First-principles data

| compound | symmetry | system | theory | remark | result | experimental value |
|---|---|---|---|---|---|---|
| rhombohedral CrRbSe₂ | R3m | - | r²SCAN | - | largest local magnetic moment (spin contribution) 3.137 μ_B | - |
| orthorhombic CuHoS₂ (100) | Pnma | 6.7 Å film | GGA-PBEsol | not the ground state | largest local magnetic moment (spin contribution) 3.736 μ_B | - |
| RbCrCl3 | C2/c | - | r²SCAN | not the ground state | largest local magnetic moment (spin contribution) 3.578 μ_B | - |
| PdNiF6 | R-3 | - | PBEsol+SOC | - | largest local magnetic moment (spin contribution) 1.561 μ_B; magnitude of the largest atomic orbital magnetic moment 0.122 μ_B | - |
| cubic CrSe₄Zn₃ | P4̄3m | spins alternating (001) planes | HSE | - | largest local magnetic moment (spin contribution) 3.528 μ_B | - |
| rhombohedral CeRbS₂ | R3̄m | +6.75% shear strain between [11-20] and [0001] | GGA-PBEsol | - | largest local magnetic moment (spin contribution) 0.913 μ_B; strain energy 10.00 meV per atom; stress in shear 1.662 GPa | - |
| tetragonal Al₂InS₈Sr₂V | P4̄2m | - | LDA | - | largest local magnetic moment (spin contribution) 1.750 μ_B | - |
| Tl2MnSnCl6 | R-3 | (11-20) surface, 11.1 Å film | BEEF-vdW | not the ground state | largest local magnetic moment (spin contribution) 4.415 μ_B | - |
| ludlockite As₁₀Fe₄O₂₂Pb | - | +1% biaxial strain in the (001) plane, other dimensions held | HSE | not the ground state | largest local magnetic moment (spin contribution) 4.208 μ_B | - |
| hexagonal Mg₂Mn₃O₈ | P6₃mc | - | PBEsol+SOC | - | largest local magnetic moment (spin contribution) 2.743 μ_B; magnitude of the largest atomic orbital magnetic moment 0.020 μ_B | - |
| Cu2Cr3SbS8 | R-3m | - | HSE12 | - | largest local magnetic moment (spin contribution) 2.982 μ_B | - |
| Sr2MnZnO2Se2 | Cm | - | LDA+U | - | largest local magnetic moment (spin contribution) 4.446 μ_B | - |
| tetragonal GeO₈SiU₂ | I4̄ | - | AK13 | - | largest local magnetic moment (spin contribution) 2.044 μ_B | - |
| monoclinic FeI₃ | C2/m | - | HSE | - | largest local magnetic moment (spin contribution) 3.984 μ_B | - |
| orthorhombic B₄DyW | Pbam | - | HSE | - | largest local magnetic moment (spin contribution) 5.009 μ_B | - |
| monoclinic GeMnO₃ | C2/c | spins ferromagnetic | HSE | - | largest local magnetic moment (spin contribution) 4.599 μ_B | GeMnO3 (C2/c): ordered moment 4.29 μB (for Mn, 4 K, neutron powder diffraction) |
| monoclinic HfS₄V | C2/m | - | HSE06+D3(BJ) | - | largest local magnetic moment (spin contribution) 1.100 μ_B | - |
| tetragonal Fe₄Pt | I4/m | spins up-up-down | LDA | - | largest local magnetic moment (spin contribution) 2.429 μ_B; relative energy ΔE (FM start = 0) 213.5 meV per Fe atom | - |
| Br₆CdV₂ | - | free-standing 2D crystal | r²SCAN | - | largest local magnetic moment (spin contribution) 2.714 μ_B | - |
| trigonal BrLaNiO₆ | P312 | - | r2SCAN+rVV10 | not the ground state | largest local magnetic moment (spin contribution) 1.655 μ_B | - |
| rhombohedral F₆NiPt | R3̄ | - | GGA-PBEsol | - | largest local magnetic moment (spin contribution) 1.610 μ_B | - |
| tetragonal MnNa₂Se₄Sn | I4̄ | - | r2SCAN+rVV10 | - | largest local magnetic moment (spin contribution) 4.402 μ_B | - |
| trigonal CrCs₂H₆Li | P3̄m1 | spins alternating (10-11) planes | ωB97X | - | largest local magnetic moment (spin contribution) 2.949 μ_B | - |
| trigonal F₆MoSr | P312 | - | mBJ | - | largest local magnetic moment (spin contribution) 1.727 μ_B | - |
| tetragonal CoFO | P4₁2₁2 | spins 90° spiral | LDA | - | largest local magnetic moment (spin contribution) 0.983 μ_B | - |
| cubic Ba₂FeNbO₆ | Fm3̄m | - | LAK | - | largest local magnetic moment (spin contribution) 4.160 μ_B | - |
| monoclinic Cs₄O₄Rh | C2/m | - | AM05 | - | largest local magnetic moment (spin contribution) 1.489 μ_B | - |
| trigonal FeOsSe₆Sr | P3̄1m | - | mBEEF | not the ground state; doubtful: the cells may differ in a second way, such as a distortion that only some of them made, so their differences needn't come from the stated change | largest local magnetic moment (spin contribution) 2.401 μ_B | - |
| monoclinic Co₂Ge₃O₈ (100) | C2/m | 14.3 Å film | GGA-PBEsol | - | largest local magnetic moment (spin contribution) 2.492 μ_B | - |
| pyrochlore O₇V₂Y₂ | - | +1.5% biaxial strain in the (111) plane | HSE | - | largest local magnetic moment (spin contribution) 1.011 μ_B | - |
| rhombohedral Cr₂O₆ScV | R3 | - | BLYP | not the ground state | largest local magnetic moment (spin contribution) 2.435 μ_B | - |
| tetragonal Ag₂GeNiSe₄ | I4̄ | spins alternating (001) planes | HISS | - | largest local magnetic moment (spin contribution) 1.610 μ_B; energy with respect to the ferromagnetically initialized state -1.02 meV per Ni atom | - |